Simulation summary

Sn2CrTe2F2 [P-4m2], (001) biaxial strain, ε = +3% by PBEsol (remark: not the ground state) -> atomic volume 22.7 Å³ per atom
amorphous Al40O60, Si-for-Al substitution, avg. over sites, E_F = 0 at the VBM, references Si (elemental) and Al (fcc, A1) by r2SCAN (remark: the same calculation in HSE06 failed its lab check; a learned potential made the glass) -> defect formation energy E_f in the +1 charge state -0.71 eV, defect formation energy E_f in the 0 charge state 3.60 eV, defect formation energy E_f in the -1 charge state 7.07 eV
Hg3Cd2Te5 [R-3m], on the lattice of Hg3Zn2Te5 by r2SCAN (remark: doubtful: the k-mesh, or the interpolation on it, may be too coarse) -> electronic density of states near the Fermi level (within about 0.2 eV) 0.424 states/eV per atom
LaFe2Al9 [P6/mmm] by r2SCAN -> 5d orbital population per La atom (occupied states) 1.9, occupied La 5d band centre relative to E_F -2.41 eV, 4f orbital population per La atom (occupied states) 0.2, occupied La 4f band centre relative to E_F -0.97 eV, 3d orbital population per Fe atom (occupied states) 7.2, occupied Fe 3d band centre relative to E_F -1.70 eV
CoIrAsO6 [P-31c] by r2SCAN+U -> phonon free energy F_ph(50 K) 73 meV/atom, phonon free energy F_ph(100 K) 72 meV/atom, phonon free energy F_ph(200 K) 64 meV/atom, phonon free energy F_ph(298 K) 50 meV/atom, phonon free energy F_ph(600 K) -28 meV/atom, phonon free energy F_ph(1000 K) -186 meV/atom
AlTi2N3 [P4/mmm] by r2SCAN -> net magnetization 0.00 μ_B/atom
PtCoNi2Si8 [R-3m], 6 GPa by r2SCAN -> atomic volume 13.1 Å³ per atom
RbIn3Cr2O8(OH)6 [R-3m], holes by r2SCAN + SOC -> Seebeck coefficient at room temperature and a carrier concentration of 1e+18 cm⁻³ 579 μV/K, Seebeck coefficient at room temperature and a carrier concentration of 1e+19 cm⁻³ 381 μV/K, Seebeck coefficient at room temperature and a carrier concentration of 1e+20 cm⁻³ 186 μV/K, Seebeck coefficient at room temperature and a carrier concentration of 1e+21 cm⁻³ 25 μV/K
weberite Pb2Sb2O7 [Ima2] by r2SCAN -> atomic volume 14.1 Å³ per atom; vs measured: volume = 13.93 Å³/atom (diffraction)
rhombohedral PtCoO2(0001)/orthorhombic NdRhO3(011) interface by r2SCAN+rVV10 with HSE06 band edges (remark: this method failed a lab check: a barrier's change between two metals on one substrate; 4f levels left out) -> Φ_Bn 1.25 eV, Φ_Bp 1.01 eV
KBiS2 [P-3m1], (10-10) surface plane, slab thickness = 10.5 Å by HSE06 -> computed E_g (direct) 2.526 eV; vs measured: bulk KBiS2 (alloy, Fm-3m): band gap = 1.23 eV (diffuse reflectance)
rhombohedral B6P(10-11)/rhombohedral GeTe(11-20) interface by r2SCAN+rVV10 with HSE06 band edges -> hole barrier from B6P into GeTe -1.70 eV, electron barrier from GeTe into B6P 0.802 eV